First-principles data

SnSrO3 in #74, at 10 GPa; PBEsol; volume 12.6 Å^3/atom [measured: SnSrO3 (Pnma) at ambient pressure: volume 13.13 Å³/atom (diffraction)]